Simulation summary

With DFT (r2SCAN), we obtain for AgCuNb10 in Cmmm, no. 65 ((2,2) superlattice) a density of 8.749 g cm⁻³, a mean nearest-neighbour distance of 2.773 Å, a unit cell dimension a of 4.601 Å, a cell length b of 13.45 Å, a unit-cell edge length c of 13.50 Å and a mean interatomic distance between copper and its 14 nearest neighbouring atoms of 2.993 Å.

With DFT (r2SCAN), we obtain for AlGa2Ni5 in I4/mmm, no. 139 a bare Drude plasma energy of 4.68 eV, a minimum Drude plasma frequency over polarization directions of 4.10 eV, a lowest plasmon energy ħω_pl of 17.95 eV, a quasi-static Q_LSPR (−ε_1/ε_2) at 633 nm of 0.50, a solar absorptance of an opaque sample of 39 % and a visible light transmission (VLT) through a 10 nm film of 33 %.

With DFT (r2SCAN), we obtain for RuTa2 in P-3m1, no. 164 (remark: metallic, and in good metals electrons carry most of the heat) an electronic thermal conductivity from the Wiedemann–Franz law at room temperature of 60 W/m·K, a B/G ratio of 2.23, a v_l of 5.05 km/s, a transverse sound velocity of 2.67 km/s, a v_m of 2.99 km/s, a Debye temperature of 351 K and a minimum lattice contribution to the thermal conductivity of 0.90 W/m·K.

With DFT (r2SCAN), we obtain for Cu6PtRh in P4/mmm, no. 123 an absorption cross section per particle volume (C_abs/V) for a small sphere immersed in water, 400 to 700 nm of 17 μm²/μm³ and an absorption cross section per particle volume (C_abs/V) for a small sphere immersed in water, 700 to 1350 nm of 4.5 μm²/μm³.

Calculations on AlCrV2O6 in R3 with r2SCAN+U yield a spontaneous polarization P_s of 110 μC cm⁻² and a ferroelectric switching barrier (upper bound) of 222 meV/atom.

Calculations on the interface of GaAs1−xSbx (x = 0.5625) with AlAs, strained to In0.125Al0.875As (110) with HSE06 + SOC yield a conduction band offset of AlAs with respect to GaAs0.4375Sb0.5625 of 0.0408 eV, a valence band offset of GaAs0.4375Sb0.5625 with respect to AlAs of 1.25 eV, a calculated band gap of GaAs0.4375Sb0.5625 of 0.667 eV and a calculated band gap of AlAs of 1.96 eV.

With r2SCAN+rVV10, we obtain for monoclinic CuNbO3(110) grown on monoclinic Y2SiO5(10-1) a work of separation per unit area of 1.37 J m⁻², a shortest distance across the interface of 1.92 Å and an interfacial dipole shift of 0.99 eV.

Calculations on Pt2VAl in P4/mmm with DFT (r2SCAN) yield an interband imaginary permittivity ε″ at 0.5 eV of 30, an interband imaginary permittivity ε″ at 0.75 eV of 33, an interband imaginary permittivity ε″ at 1 eV of 36, an interband imaginary permittivity ε″ at 1.25 eV of 29, an interband imaginary permittivity ε″ at 1.5 eV of 25 and an interband imaginary permittivity ε″ at 2 eV of 25.

Calculations on TiIr3 on top of ZnO(10-10) with r2SCAN with HSE06 band edges (remark: this method failed its lab check) yield an n-SBH of -0.25 eV and a p-SBH of 2.75 eV.

Calculations on Ir2Mg2P in P4/mbm, no. 127 with DFT (r2SCAN) yield a reflectance at 450 nm of 44 %, a reflectance at 550 nm of 46 %, a reflectance at 633 nm of 46 % and a reflectance at 650 nm of 46 %.

Calculations on PtV2Nb in P4_2/mmc, no. 131 with DFT (r2SCAN) yield a net magnetic moment μ of 0.00 Bohr magnetons per atom.

Calculations on Zn2(BO3)(OH)·H2O in P1, no. 1 with r2SCAN + SOC yield a spin splitting of the valence band of 6 meV and a spin splitting of the conduction band of 0.00 meV.

Experiment gives unstrained HgTe (F-43m) a band gap of 0 eV (a semimetal, at an unstated temperature). Calculations on HgTe in F-43m (-2.4% biaxial strain in the (001) plane) with CAM-B3LYP yield a calculated minimum direct band gap of 2.127 eV, a strain energy E_s of 7.781 meV/atom and a ⟨σ_∥⟩ (tension positive) of -1.352 GPa.

With DFT (r2SCAN), we obtain for Zn2PtLa8 in C2/m, no. 12 an average volume per atom of 30.8 A^3/atom.

With r2SCAN+U+rVV10, we obtain for CrMnTeO6 in P2_12_12, no. 18 an incompressibility of 63 GPa.

With r2SCAN+rVV10, we obtain for BaCaAuBi in F-43m an average electron effective mass of 0.15 m_e.

Calculations on Ca4Pu3RuN8 in R-3m with DFT (r2SCAN) yield a net magnetic moment μ of 0.62 Bohr magnetons per atom.

Calculations on BaMnS2O8 in P321, no. 150 with r2SCAN+U yield a Mn magnetic moment of 4.30 Bohr magnetons.

Calculations on WGd6O12 in R-3, no. 148 with DFT (r2SCAN) yield an incompressibility of 150 GPa.

With r2SCAN+rVV10, we obtain for amorphous As6Se68S26 (remark: a learned potential made the glass) a density of 3.686 g cm⁻³, a modulus of elasticity of 10.625 GPa, a mean coordination number ⟨r⟩ of 2.053, an average bond length of 2.294 Å and a ΔE_f of 0.085 eV per atom.

With HSE06 + SOC, we obtain for mobile electrons in KAuCl4 (potassium tetrachloroaurate) in P2_1/c, no. 14 a maximum PF/τ at room temperature of 8.6 ×10¹⁰ W/(m K² s) and a maximum PF/τ at 600 K of 15 ×10¹⁰ W/(m K² s).

With HSE06 + SOC, we obtain for InCuTeS in I2_12_12_1, no. 24 an intrinsic S at 600 K of -346 uV/K and an intrinsic S at 900 K of -243 uV/K.

Calculations on PtNbHfS6 in P3m1, no. 156 with r2SCAN+rVV10 yield a N(E) within ~0.2 eV of E_F of 0.261 states/eV per atom.

With DFT (r2SCAN), we obtain for the (010) surface of Sn2Si3C4Ge in Imm2 (6.9 Å film) a work function of 4.87 eV.